[DFT (r2SCAN)] Ag1 Ca3 Sr1 (Cm): elastic tensor component C44 = 14.7 GPa, elastic tensor component C55 = 6.1 GPa, elastic tensor component C66 = 12.2 GPa, elastic tensor component C15 = -2.2 GPa, elastic tensor component C25 = 0.1 GPa, elastic tensor component C35 = 2.2 GPa
[DFT (r2SCAN)] Al1 O6 Sc1 Zn3 (R3m): electron Fröhlich coupling constant = 1.45, polaron binding energy for electrons = 110 meV, electron-polaron mass m_pol = 0.49 m_0, Fröhlich coupling constant α for holes = 3.97, Eb (hole polaron) = 314 meV, mean longitudinal optical phonon energy = 75 meV
[B3LYP] B6 Ce1 (Pm-3m): average volume per atom = 10.2 Å³ per atom; vs experiment: volume = 10.11 Å³/atom (100 K, diffraction)
[vdW-DF2] IrPd7 (Fm-3m): average volume per atom = 16.8 Å³ per atom